Computed values

Within DFT-PBEsol, TaFeAs in Pnma (compare: mixture) is found to have a PBEsol equilibrium volume of 13.51 Å³/atom, an E_f (PBEsol) of -0.485 eV atom⁻¹ and a maximum local magnetic moment (PBEsol) of 0.00 μB.

WMo3S7Se in P3m1 was studied in r²SCAN+rVV10, where its hole effective mass (harmonic mean over directions) equals 1.019 mₑ.

Within hybrid DFT (HSE06), AlSnF5 in P21 is found to have a calculated E_gap of 5.48 eV.

ordered Zr0.5Ti0.5N in P-6m2 was studied in DFT-PBEsol, where its lowest ω_opt(Γ) (< 0 if imaginary) equals 217.7 1/cm, its 300 K lattice-scattering resistivity in the basal plane equals 23.73 μΩ cm, its e-ph resistivity at 300 K (I ∥ c) equals 9.443 μΩ cm, its dimensionless electron–phonon coupling λ_el-ph equals 0.313 and its electronic mean free path ℓ at 300 K equals 9.929 nm.

Within DFT-PBEsol, WC-type TaC in P-6m2 is found to have a volume of 11.3 Å³/atom. Experiment gives TaC (Fm-3m) a volume of 11.04 Å³/atom (diffraction).

Pd2SCl2 in I4_1/amd was studied in r²SCAN+rVV10, where its volume equals 28.2 Å³/atom.

Within PET-OMAD-S+D3(BJ) (machine-learned potential), zinc-blende ZnS in F-43m is found to have an average κ_L at 300 K of 45.56 W/(m K) and a directionally averaged lattice thermal conductivity at 300 K without isotope scattering of 54.38 W/(m K). When it is measured, the thermal conductivity is 0.27 W/(cm K), or 27 W/(m K) (cubic, 300 K).

Rb2MnTe2 in Ibam was studied in DFT (r2SCAN), where its volume equals 39.9 Å³/atom. When it is measured, the volume is 39.08 Å³/atom (diffraction).

Co3CrI8 in Cc (element: Cr) was studied in PBEsol+U+V, where its average linear-response Hubbard U equals 6.04 eV, its average intersite interaction V with the ligands from linear-response theory equals 0.12 eV and its PBEsol+U+V d-orbital weight at the VBM equals 18 %.

Within MACE-MPA-0 (machine-learned potential), HgSb3 in Pm-3m (remark: without LO-TO splitting) is found to have a highest optical phonon frequency at Γ of 52 1/cm.

Na3SbS3 in R3m was studied in hybrid DFT (HSE06), where its calculated minimum direct band gap equals 1.63 eV.

HgScI5 in I-4 was studied in r²SCAN+rVV10, where its effective hole mass m_h* along the direction of largest mass equals 1.10 mₑ, its energy separation between the highest and second-highest valence bands at the VBM k-point equals 0.00 eV, its minimum CB to CB+1 separation ΔE_min around the CBM equals 0.58 eV, its minimum splitting between the top two valence bands near the VBM equals 0.00 eV, its maximum electron or hole effective mass over all directions equals 2.09 mₑ and its maximum DOS mass m_d* of the two carrier types equals 2.96 mₑ.